Calculated properties

[r²SCAN] Sr2Pd4SbAs3 (P-4m2): distance to the convex hull = 40 meV/atom, atomization energy per atom = 3.92 eV/atom, total DOS at the Fermi energy = 0.46 per eV per atom, γ_band = 10.8 mJ/(mol K²), density = 7.56 g/cm3, E_form (SOC) = -0.803 eV/atom
[r²SCAN] Mg2Rh4AlSi (P4/mmm): distance to the convex hull = 0.0 meV/atom, atomization energy per atom = 5.06 eV/atom, total DOS at the Fermi energy = 0.18 per eV per atom, γ_band = 3.44 mJ/(mol K²), density = 7.96 g/cm3
[PET-OMAD-S (machine-learned potential)] Mo2PtNi (Pmmm): frequency of the lowest Γ-point optical mode (negative values denote imaginary frequencies) = 109.2 cm-1, mean linear expansion coefficient α at 300 K = 8.748 10⁻⁶/K, Grüneisen γ(300 K) = 2.450, isobaric heat capacity Cp at T = 300 K = 96.28 J/(mol K), entropy at 298.15 K = 131.04 J/(mol K)
[r²SCAN] Zr3Zn (Pmma): distance to the convex hull = 59 meV/atom, atomization energy per atom = 4.74 eV/atom, total DOS at the Fermi energy = 0.73 per eV per atom, γ_band = 6.84 mJ/(mol K²), density = 6.76 g/cm3
[a learned potential, harmonic, on a structure that the potential relaxed and DFT didn't] MnMoO4 (I41/a): first phononic band gap edge ratio from a machine-learned interatomic potential (upper/lower, 1 when there is no gap) = 1.58, vibrational zero-point energy calculated with a machine learning force field = 67.4 meV/atom, vibrational contribution to the entropy at T = 298 K (ML potential) = 130.2 J/(mol K) [experiment: MnMoO4 (monoclinic, C2/m): standard entropy 136 J/(mol K) (298 K)]
[PBEsol+DMFT] CsCl-type cobalt monosilicide (CoSi), -1.5% biaxial strain in the (001) plane: electronic heat capacity coefficient = 7.106 mJ/(mol K²) [experiment: CoSi (P213): Sommerfeld coefficient 1 mJ/(mol K²) (at a low temperature, from the heat capacity, on a single crystal)]
[r²SCAN] Mg3Zr2 (R-3m): distance to the convex hull = 55 meV/atom, atomization energy per atom = 3.27 eV/atom, total DOS at the Fermi energy = 0.55 per eV per atom, γ_band = 6.55 mJ/(mol K²), density = 3.64 g/cm3
[r²SCAN] Ca4AgAuN2 (Amm2): distance to the convex hull = 0.0 meV/atom, atomization energy per atom = 3.85 eV/atom, total DOS at the Fermi energy = 0.05 per eV per atom, γ_band = 0.88 mJ/(mol K²), density = 5.15 g/cm3, E_form (SOC) = -0.814 eV/atom
[PBEsol+DMFT] TiHfCAs (P-6m2): electronic heat capacity coefficient = 6.848 mJ/(mol K²)
[r²SCAN, harmonic] B3C17 (R-3): high-to-low edge ratio of the lowest-lying vibrational band gap at the r2SCAN level (1 if no gap opens) = 1.01, ZPVE (r²SCAN) = 167.6 meV/atom, DFT (r2SCAN) vibrational entropy at T = 298 K = 64 J/(mol K)
[r²SCAN] Zr2PtP (P21/m): distance to the convex hull = 88 meV/atom, atomization energy per atom = 6.41 eV/atom, total DOS at the Fermi energy = 0.43 per eV per atom, γ_band = 4.04 mJ/(mol K²), density = 9.26 g/cm3, E_form (SOC) = -1.294 eV/atom
[PBEsol+DMFT] PdAg (Pmmn): electronic heat capacity coefficient = 1.334 mJ/(mol K²)
[r²SCAN] diamond cubic silicon (Si) (Fd-3m): 300 K volume = 20.29 Å³ per atom, ρ(300 K) = 2.30 g/cm3, bulk modulus without zero-point or thermal effects = 97 GPa, inverse compressibility at 0 K = 95 GPa, inverse compressibility at 300 K = 95 GPa, constant-pressure heat capacity at 300 K = 19.8 J/(mol K) [experiment: volume 20.02 Å³/atom (diffraction), density 2.328 g/cm³ (cubic, 300 K), bulk modulus 99 GPa (diamond), heat capacity 19.7 J/(mol K) (cubic, 300 K)]
[r²SCAN+rVV10, quasi-harmonic to first order, at constant pressure, with the electrons' part, if any] W4Al3B4 (Immm): Cp(300 K) from r2SCAN = 213 J/(mol K)
[r²SCAN] Sr3Sn5 (Cmcm): distance to the convex hull = 22 meV/atom, atomization energy per atom = 3.34 eV/atom, total DOS at the Fermi energy = 0.40 per eV per atom, γ_band = 7.60 mJ/(mol K²), density = 5.60 g/cm3, E_form (SOC) = -0.631 eV/atom
[PBEsol+DMFT] Pd3Au2Sn (P2/m): electronic heat capacity coefficient = 3.102 mJ/(mol K²)
[r²SCAN] PbB2O3F2 (P31m): isochoric heat capacity CV at T = 50 K = 24.0 J/(mol K), isochoric heat capacity CV at T = 100 K = 51.2 J/(mol K), isochoric heat capacity CV at T = 200 K = 91.2 J/(mol K), isochoric heat capacity CV at T = 298 K = 121.6 J/(mol K), isochoric heat capacity CV at T = 600 K = 168.8 J/(mol K), isochoric heat capacity CV at T = 1000 K = 187.2 J/(mol K)
[PBEsol+DMFT] Cr2Ru3Al (P4/mmm): electronic heat capacity coefficient = 42.534 mJ/(mol K²)
[r²SCAN] Hf4C2SbTe (P-6m2): distance to the convex hull = 39 meV/atom, atomization energy per atom = 6.57 eV/atom, total DOS at the Fermi energy = 0.30 per eV per atom, γ_band = 5.68 mJ/(mol K²), density = 11.74 g/cm3, E_form (SOC) = -0.879 eV/atom
[PBEsol+DMFT] Ni2Pd2Si (Cmmm): electronic heat capacity coefficient = 10.600 mJ/(mol K²)
[r²SCAN+rVV10] Ag2SnSiTe4 (Fmm2): S_vib(50 K) = 89.6 J/(mol K), S_vib(100 K) = 181.6 J/(mol K), S_vib(200 K) = 299.2 J/(mol K), S_vib(298 K) = 374.4 J/(mol K), S_vib(600 K) = 511.2 J/(mol K), S_vib(1000 K) = 612.0 J/(mol K)
[r²SCAN] RhAuBi2 (P-3m1): distance to the convex hull = 54 meV/atom, atomization energy per atom = 3.47 eV/atom, total DOS at the Fermi energy = 0.57 per eV per atom, γ_band = 5.36 mJ/(mol K²), density = 12.71 g/cm3, E_form (SOC) = -0.048 eV/atom
[r²SCAN+rVV10] kermesite (antimony oxysulfide) (Sb2OS2) (P-1): S_vib(50 K) = 21.5 J/(mol K), S_vib(100 K) = 56.5 J/(mol K), S_vib(200 K) = 114.5 J/(mol K), S_vib(298 K) = 156.5 J/(mol K), S_vib(600 K) = 237.5 J/(mol K), S_vib(1000 K) = 300.0 J/(mol K)
[r²SCAN] ZrSi2 (zirconium disilicide) (Pnma): isochoric heat capacity CV at T = 50 K = 7.8 J/(mol K), isochoric heat capacity CV at T = 100 K = 30.3 J/(mol K), isochoric heat capacity CV at T = 200 K = 56.4 J/(mol K), isochoric heat capacity CV at T = 298 K = 65.4 J/(mol K), isochoric heat capacity CV at T = 600 K = 72.3 J/(mol K), isochoric heat capacity CV at T = 1000 K = 73.8 J/(mol K) [experiment: ZrSi2 (Cmcm): heat capacity 64.71 J/(mol K) (298.15 K)]
[r²SCAN, harmonic, at constant volume] pyrochlore holmium stannate (Ho2Sn2O7), element: Ho: r2SCAN harmonic phonon heat capacity at 298 K = 212 J/(mol K)
[PBEsol+DMFT] TiFeAs (P-62m): electronic heat capacity coefficient = 12.432 mJ/(mol K²)
[r²SCAN+U] NiRhBO5 (P-1): isochoric heat capacity CV at T = 50 K = 10.4 J/(mol K), isochoric heat capacity CV at T = 100 K = 40.8 J/(mol K), isochoric heat capacity CV at T = 200 K = 95.2 J/(mol K), isochoric heat capacity CV at T = 298 K = 132.0 J/(mol K), isochoric heat capacity CV at T = 600 K = 176.8 J/(mol K), isochoric heat capacity CV at T = 1000 K = 190.4 J/(mol K)
[r²SCAN+U] monoclinic iron orthoniobate (FeNbO4) (P2/c): isochoric heat capacity CV at T = 50 K = 10.8 J/(mol K), isochoric heat capacity CV at T = 100 K = 39.6 J/(mol K), isochoric heat capacity CV at T = 200 K = 87.6 J/(mol K), isochoric heat capacity CV at T = 298 K = 112.8 J/(mol K), isochoric heat capacity CV at T = 600 K = 138.0 J/(mol K), isochoric heat capacity CV at T = 1000 K = 145.2 J/(mol K)
[r²SCAN] TiRhIr2 (P4/mmm): distance to the convex hull = 0.0 meV/atom, atomization energy per atom = 6.84 eV/atom, total DOS at the Fermi energy = 0.69 per eV per atom, γ_band = 6.52 mJ/(mol K²), density = 15.69 g/cm3, E_form (SOC) = -0.751 eV/atom
[r²SCAN+U] FeGe(BO3)2 (P-1): S_vib(50 K) = 3 J/(mol K), S_vib(100 K) = 21 J/(mol K), S_vib(200 K) = 73 J/(mol K), S_vib(298 K) = 125 J/(mol K), S_vib(600 K) = 253 J/(mol K), S_vib(1000 K) = 366 J/(mol K)
[r²SCAN] Ni3Sn4 with 3/9 substitution of Ni atoms by Co and 5/12 substitution of Sn atoms by In: volume change vs. the unreacted elements = -10.4 %, ΔfH = -0.140 eV/atom, energy relative to competing phases = 0.029 eV/atom
[r²SCAN] NiRh2Cu (I-4m2): distance to the convex hull = 52 meV/atom, atomization energy per atom = 4.81 eV/atom, total DOS at the Fermi energy = 1.18 per eV per atom, γ_band = 11.16 mJ/(mol K²), density = 10.95 g/cm3